DFT results

At the r2SCAN meta-GGA level, Ag2HgGeS2Te2 (C2) (-4.5% uniaxial strain along [010]) shows a V/N of 27 Å³/atom.

According to r2SCAN meta-GGA, TlLaSn3Se5(10-17) (R3m, rhombohedral) (remark: perhaps lowered by a distortion) has a surface energy γ of 0.3 J/m^2.

According to r2SCAN meta-GGA, the Pd3Hf/amorphous ZrO2 interface (remark: a learned potential made the glass; this method failed a lab check: effective work function on HfO₂) has a gate electrode EWF of 4.28 eV.

At the r²SCAN+U level, åkermanite-type Sr2CoSi2O7 shows an electron band mass of 0.47 m₀.

According to r²SCAN+U+rVV10, CsTlFeBr4 (P21/m, monoclinic) has an electric field gradient Vzz at Fe of 19.6 ×10²¹ V/m² and a η of the EFG at Fe of 0.00.

At the r²SCAN+rVV10 level, I4/mmm TiAl3(001) on I4/m Nb5Se4(110) shows an ideal work of separation (W_sep) of 1.94 J/m^2, a shortest interfacial contact distance of 2.49 angstrom and a work function of TiAl3 minus that of Nb5Se4 of 0.529 eV.

At the HSE06 hybrid DFT level, Cs4Rb2SbAs (P-6m2, hexagonal) shows a calculated minimum direct energy gap of 0.81 eV, a calculated band gap with SOC of 0.53 eV and a calculated direct gap Eg,dir with spin-orbit coupling included of 0.67 eV.

At the r²SCAN with HSE06 band edges level, a Hf vacancy (V_Hf) in t-hafnium dioxide shows a (2+/+) double donor level above the valence band of 0.90 eV and a (2+/+) double donor level below the conduction band of 5.47 eV.

According to HISS, NaBiTi2O6 (P4mm) has a calculated Eg of 4.5 eV. Experiment gives NaBiTi2O6 (alloy, R3c) a band gap of 3.26 eV (diffuse reflectance).

At the HSE06 hybrid DFT level, the (001) surface of MgHg4S5 (I-4m2) (ending in half a plane of Hg over S, Hg, S, Hg, S and Hg, from the bulk band edges) shows a surface EA of 5.0 eV.

According to r2SCAN meta-GGA, Hf2CoCu (Fm-3m, cubic) has an average partial charge on hafnium by Bader partitioning of 1.33 e, an average partial charge on cobalt by Bader partitioning of -1.46 e and an average partial charge on copper by Bader partitioning of -1.21 e.

According to r2SCAN meta-GGA, YSc2MgPt4 (R-3m, rhombohedral) has a ρλ product along the least favorable axis of 12.1 ×10⁻¹⁶ Ω m².

According to r2SCAN meta-GGA, Ag6Zn6In (P6/mmm, hexagonal) has a formation energy from the elements of 0.0 eV per atom.

According to SCAN+rVV10, Hf2Zr4AgAu (P4/mmm, tetragonal) (remark: doubtful: it includes the strain energy of another functional's geometry) has an enthalpy of mixing ΔH_mix from the P4/mmm end members HfZr2Ag and HfZr2Au of -4.719 meV per atom.

At the MS0 level, CaLa2O4 (Fd-3m) shows a V/N of 19 Å³/atom.

At the r²SCAN+rVV10 level, W3Se2S4 (P3m1, trigonal) shows an energy above the ground-state hull of 20 meV per atom, a cohesive energy per atom of 5.56 eV per atom, a mass per unit volume of 7.93 g/cc and a formation enthalpy with spin-orbit coupling of -0.771 eV per atom.

At the r2SCAN meta-GGA level, Nb2Fe2BiSb (Pm, monoclinic) shows a magnetization M of 0.0 μ_B/atom.

According to r2SCAN meta-GGA, lithium strontium phosphate (P61, hexagonal) (300 K) has an upper cut-off frequency enclosing 50% of the integrated spectral thermal conductivity κ(ω) of 42 1/cm and an upper cut-off frequency enclosing 90% of the integrated spectral thermal conductivity κ(ω) of 131 1/cm.

At the r²SCAN+rVV10 level, C26H10F2N4S2 (P-1, triclinic) shows an energy above the ground-state hull of 371 meV per atom, a cohesive energy per atom of 5.62 eV per atom and a mass per unit volume of 1.67 g/cc.

At the r2SCAN meta-GGA level, Ti2Mn3Si(10-12) (P63/mmc, hexagonal) shows a work function of 3.7 eV.

At the r2SCAN meta-GGA level, HfSn(BO3)2 (R-3) shows a wavenumber ν̃ of the most intense IR line of 1214 1/cm, an integrated IR intensity (strongest peak) of 7190 km/mol, an infrared intensity sum of 12047 km/mol and a highest LO frequency of the IR-active modes of 1364 1/cm.

At the r2SCAN meta-GGA level, MgZr5Zn4 (P4/mmm, tetragonal) shows an ε″ (interband, 0.5 eV) of 59, an ε″ (interband, 0.75 eV) of 40, an ε″ (interband, 1 eV) of 27, an ε″ (interband, 1.25 eV) of 23, an ε″ (interband, 1.5 eV) of 26 and an ε″ (interband, 2 eV) of 29.

At the r2SCAN meta-GGA level, the (30-31) surface of LiHo3GeS7 (P63) shows a surface energy γ of 0.8 J/m^2.

According to HSE06 hybrid DFT, Cs2NaZnF6 (Fm-3m, cubic) (at p = 16 GPa) (remark: without LO-TO splitting) has a highest phonon wavenumber at q = 0 (without LO–TO splitting) of 497 1/cm.

At the DFT (PBEsol) level, LaOs2Al2B (P4/mmm, tetragonal) shows a V/N of 17 Å³/atom.

At the r2SCAN meta-GGA level, NaGe3P3 (Pmc21, orthorhombic) shows a largest thickness-shear coupling k² of 2.6 %, a largest effective e31 of a substrate-clamped film of 0.30 C/m2 and an energy-harvesting figure of merit FOM_max of 0.93 GPa.

At the DFT-LDA level, Ni3CuAl2(100) (Cmmm, orthorhombic) (t_film = 3.5 Å) shows a calculated Eg of 0.0 eV.

According to HSE06, corrected for spin-orbit coupling, α-Bi2O2(SeO3) (Aem2) has a calculated minimum direct energy gap of 3.88 eV.

At the HISS level, Ga4AlAs3N2 (C2, monoclinic) shows a lowest zone-center optical phonon frequency (negative if imaginary) of 117.7 1/cm.

According to HSE06 hybrid DFT, a film of InGaP2(100) [zincblende (110)] on AlInAs2(112) [zincblende (110)], fit 3 (remark: not checked against measurements) has a ΔEv (InGaP2 relative to AlInAs2) of -0.26 eV and a ΔEc (InGaP2 relative to AlInAs2) of 0.13 eV.

At the r2SCAN meta-GGA level, RhPd2Al2 (Cmmm, orthorhombic) shows a V/N of 14 Å³/atom.

According to QSGW, carbon dioxide (R-3m, rhombohedral) (at p = 6 GPa) has a calculated Eg (direct) of 13.21 eV.